Computed values

Within hybrid DFT (HSE06), NaSrSiTe (P-4) is found to have a calculated minimum vertical gap between the valence and conduction bands of 1.07 eV and a calculated band-gap energy (incl. SOC) of 0.80 eV.
KNa2TlCl4 (P2/m) was studied in r2SCAN+rVV10, where its calculated minimum vertical gap between the valence and conduction bands equals 4.23 eV and its calculated band-gap energy (incl. SOC) equals 3.65 eV.
Within hybrid DFT (HSE06), HgCd4S5 (R3m) is found to have a calculated minimum vertical gap between the valence and conduction bands of 1.54 eV and a calculated band-gap energy (incl. SOC) of 1.53 eV.
C11H14N2O3 (P1) was studied in hybrid DFT (HSE06), where its calculated minimum vertical gap between the valence and conduction bands equals 3.45 eV and its calculated band-gap energy (incl. SOC) equals 3.44 eV.
Within hybrid DFT (HSE06), a random solid solution of Ti0.519Hf0.481Se2 (P-3m1) is found to have a calculated minimum vertical gap between the valence and conduction bands of 1.15 eV.
In the lab, Er2S3 (P21/m) shows a band gap of 2.58 eV (monoclinic, single crystal). δ-Er2S3 (P21/m) was studied in DFT-PBEsol (remark: 4f levels left out), where its calculated minimum vertical gap between the valence and conduction bands equals 1.24 eV.
Within DFT (r2SCAN), BiCu(CO3)2 (P21) is found to have a calculated minimum vertical gap between the valence and conduction bands of 1.84 eV.
PdPuO4 (P21/c) was studied in DFT (r2SCAN), where its calculated minimum vertical gap between the valence and conduction bands equals 0.56 eV.
Y2SnTe4 (C2/m) was studied in hybrid DFT (HSE06), where its calculated minimum vertical gap between the valence and conduction bands equals 1.41 eV.
KYFeCl6 (C2) was studied in hybrid DFT (HSE06), where its calculated minimum vertical gap between the valence and conduction bands equals 3.75 eV.
Within hybrid DFT (HSE06), RbTlSbF5 (Cmcm) is found to have a calculated minimum vertical gap between the valence and conduction bands of 5.40 eV, a calculated band-gap energy (incl. SOC) of 5.22 eV and a calculated min. direct gap (incl. SOC) of 5.22 eV.
Within r2SCAN+U, FeP3O9 (P-1) is found to have a calculated minimum vertical gap between the valence and conduction bands of 2.35 eV.
Experiment gives Ba3V2O8 (R-3m) a band gap of 3.8 eV (powder, diffuse reflectance). gurimite (barium orthovanadate) was studied in DFT (LDA), where its calculated minimum vertical gap between the valence and conduction bands equals 3.98 eV.
Within r2SCAN+rVV10, NaLi2NpBr6 (R3) is found to have a calculated minimum vertical gap between the valence and conduction bands of 1.95 eV and a calculated band-gap energy (incl. SOC) of 1.89 eV.
Within HSEsol, Ag2TiO3 (C2/c) is found to have a calculated minimum vertical gap between the valence and conduction bands of 2.71 eV, a ρ of 6.59 g/cm3 and an energy above the lowest-energy combination of other phases of 16 meV/atom.
K3SrNp2O9 (P-3m1) was studied in hybrid DFT (HSE06), where its calculated minimum vertical gap between the valence and conduction bands equals 2.47 eV.
Mg3Ge3Se4S2 (P-3m1) was studied in HSE06+D3, where its calculated minimum vertical gap between the valence and conduction bands equals 0.79 eV, its ρ equals 4.76 g/cm3 and its energy above the lowest-energy combination of other phases equals 73 meV/atom.
C11H20Cl3NO3 (P21) was studied in hybrid DFT (HSE06), where its calculated minimum vertical gap between the valence and conduction bands equals 5.78 eV and its calculated band-gap energy (incl. SOC) equals 5.78 eV.
Within hybrid DFT (HSE06), Cs3PaCl7 (Cm) is found to have a calculated minimum vertical gap between the valence and conduction bands of 3.28 eV.
C18H14BrN (P1) was studied in hybrid DFT (HSE06), where its calculated minimum vertical gap between the valence and conduction bands equals 3.95 eV and its calculated band-gap energy (incl. SOC) equals 3.92 eV.
RbPaOCl4 (C2/m) was studied in r2SCAN+rVV10, where its calculated minimum vertical gap between the valence and conduction bands equals 3.19 eV and its calculated band-gap energy (incl. SOC) equals 2.81 eV.
K5Ti2F12 (P1) was studied in hybrid DFT (HSE06), where its calculated minimum vertical gap between the valence and conduction bands equals 1.27 eV.
Ca2P6O17 (P21) was studied in hybrid DFT (HSE06), where its calculated minimum vertical gap between the valence and conduction bands equals 7.42 eV and its calculated band-gap energy (incl. SOC) equals 7.39 eV.
Measurements on In0.5Ga0.5N (alloy, wurtzite, P63mc) find a band gap of 1.75 eV (film, 295 K, optical absorption). Within hybrid DFT (HSE06), InGaN2 (Pmc21) is found to have a calculated minimum vertical gap between the valence and conduction bands of 1.63 eV.